Calculated properties

Crystal & Symmetry & Case & Theory & Remark & Result & observed \\
\hline
AgNa$_{5}$F$_{6}$ & C2/m & - & HSE06 & - & calculated band gap 4.78 eV & - \\
ScSrAsH$_{2}$ & Cmcm & - & r2SCAN & - & mean phonon frequency 456 cm-1; Debye temperature of the mean phonon frequency 875 K; widest phonon gap 403 cm-1; zero point energy 84.9 meV/atom; isochoric specific heat at 298 K 0.402 J/(g K) & - \\
Sb2Te2S & R-3m & - & r²SCAN + spin-orbit coupling & The undoped crystal's own electrons and holes change the coefficient by 10 μV/K or more up to 10¹⁸ per cm³ at 300 K, up to 10¹⁹ at 600 K and up to 10¹⁹ at 900 K, and the second set's often at heavier doping and lower temperature too. Those values hang on the gap, and on giving electrons and holes the same relaxation time. r2SCAN usually makes a gap too narrow. HSE06 gives these bands a gap of 0.15 eV & undoped Seebeck coefficient with scattering by density of states (600 K) -14 μV/K; undoped Seebeck coefficient with scattering by density of states (900 K) -15 μV/K & - \\
Mn2Pd5Si & Pbam & - & MACE-MPA-0 (machine-learned potential) & not the ground state & formation energy -0.44 eV per atom & - \\
lithium metasilicate & Cmc2$_{1}$ & using the r²SCAN-relaxed structure & an optimally tuned hybrid & - & calculated least direct gap 9.66 eV & - \\
La3Pt4Cu2 & C2/m & - & r2SCAN & - & states at Fermi level with spin-orbit coupling 0.47 per eV per atom; cohesive energy with spin-orbit coupling 5.33 eV/atom & - \\
Heusler SnMnNi$_{2}$ & - & - & r2SCAN & - & states at the Fermi level per eV per atom of its element (Ni 3d) 0.56; states at the Fermi level per eV per atom of its element (Mn 3d) 0.27; states at the Fermi level per eV per atom of its element (Sn 5s) 0.050; states at the Fermi level per eV per atom of its element (Sn 5p) 0.37 & - \\
Al$_{2}$FeMn & Pmmm & - & r2SCAN & - & net magnetic moment 0.00 μB per atom & Al2FeMn (alloy, Pm-3m): saturation moment per atom 0.44 μB (2 K, SQUID) \\
fluorite calcium fluoride(311) surface & - & 21.2 Å thick layer & HISS & - & surface electron affinity 1.10 eV & - \\
PdSiF$_{6}$ & R$\bar{3}$ & T = 600 K & r2SCAN & - & cubic forces at classical thermal displacements percent of harmonic 22; four phonon percent of heat carrying phonons scattering 26; tunnelling percent of conductivity 10 & - \\
Al$_{4}$BaO$_{7}$ & C2/c & T = 300 K & r2SCAN & - & frequency below which heat is carried in 100 nm grains (50%) 140 cm-1; frequency below which heat is carried in 100 nm grains (90%) 410 cm-1 & - \\
SnPt$_{6}$Sc & P4/mmm & - & r²SCAN, with independent particles & - & film's extinction coefficient k at 248 nm 2.43; film's refractive index n at 248 nm 1.81 & - \\